Simulation summary

orthorhombic LiMgVO4 (lithium magnesium vanadium oxide) (space group Cmcm, #63)
functional: PBE+U
average volume per atom: 11 A^3/atom
expt.: volume 10.80 Å³/atom (293 K, diffraction)

monoclinic Cs3Na2VF9 (cesium sodium vanadium fluoride) (space group C2/m, #12)
functional: r2SCAN+U
average volume per atom: 18 A^3/atom

cubic Lu2Pt2O7 (lutetium platinum oxide) (space group Fd-3m, #227), -3.6% biaxial strain parallel to (111)
functional: r²SCAN
average volume per atom: 11 A^3/atom

trigonal Ba2PbTe3 (barium lead telluride) (space group P-3m1, #164)
functional: r²SCAN
average volume per atom: 41 A^3/atom

trigonal PtAs (platinum arsenide) (space group P-3m1, #164)
functional: GGA-PBEsol
average volume per atom: 19 A^3/atom

BaGd2ZnO5 (space group Pnma)
functional: r2SCAN+D4
average volume per atom: 14 A^3/atom
expt.: volume 14.36 Å³/atom (diffraction)

tetragonal Ba3Sc2Cu2O5Se2 (space group I4/mmm, #139)
functional: GGA-PBEsol
average volume per atom: 17 A^3/atom

triclinic MnGeF6 (space group P-1, #2)
functional: PET-OMat-S (machine-learned potential)
average volume per atom: 14 A^3/atom

tetragonal Ba3PtO4 (barium platinum oxide) (space group I4/mmm, #139)
functional: r²SCAN
average volume per atom: 18 A^3/atom

rhombohedral Ga4AlP3As2 (space group R3m, #160), -3% biaxial strain parallel to (10-10)
functional: MACE-MPA-0+D3(BJ) (machine-learned potential)
average volume per atom: 20 A^3/atom

Cr2NiAu (space group P4/mmm), +1.2% uniaxial strain along [110]
functional: r²SCAN
average volume per atom: 14 A^3/atom

tetragonal Na3WO4Cl (space group P4/nmm, #129)
functional: PBE+D3
remark: D3 may have made this false
average volume per atom: 17 A^3/atom
expt.: volume 16.83 Å³/atom (293 K, diffraction)

orthorhombic Mg2ZnHgTe4 (magnesium zinc mercury telluride) (space group Aem2, #39)
functional: HSE
average volume per atom: 33 A^3/atom

rhombohedral ZnSnAs2 (zinc tin arsenide) (space group R3m, #160)
functional: r2SCAN+rVV10
average volume per atom: 25 A^3/atom
expt.: ZnSnAs2 (I-42d): volume 25.04 Å³/atom (diffraction)

Zr3GaC (space group Cmcm)
functional: MACE-MPA-0 (machine-learned potential)
average volume per atom: 17 A^3/atom

tetragonal intermetallic Ti4TaBi2 (space group I4/mcm, #140)
functional: r²SCAN
average volume per atom: 21 A^3/atom

C18H8N4O2 (space group C2/m), at 2 GPa
functional: rVV10
average volume per atom: 9 A^3/atom
expt.: C18H8N4O2 (C2/m) at ambient pressure: volume 10.04 Å³/atom (296 K, diffraction)

orthorhombic intermetallic MnPt4CoNi3 (space group Imm2, #44), +3% biaxial strain parallel to (001)
functional: MACE-MPA-0 (machine-learned potential)
average volume per atom: 14 A^3/atom

ErIrGe (space group Pnma)
functional: r²SCAN
average volume per atom: 18 A^3/atom

monoclinic BaLaMgSbO6 (space group Pc, #7)
functional: GGA-PBEsol
average volume per atom: 13 A^3/atom

trigonal Y2ZrP3 (yttrium zirconium phosphide) (space group P-3m1, #164)
functional: r²SCAN
average volume per atom: 21 A^3/atom

cubic intermetallic In3AlBi4 (space group P-43m, #215)
functional: r2SCAN+rVV10
average volume per atom: 33 A^3/atom

triclinic C2H2CuN3 (space group P-1, #2)
functional: r2SCAN+rVV10
average volume per atom: 10 A^3/atom
expt.: volume 10.84 Å³/atom (293 K, diffraction)

MgZnO2 (space group C2/m), at 4 GPa
functional: r²SCAN
average volume per atom: 9 A^3/atom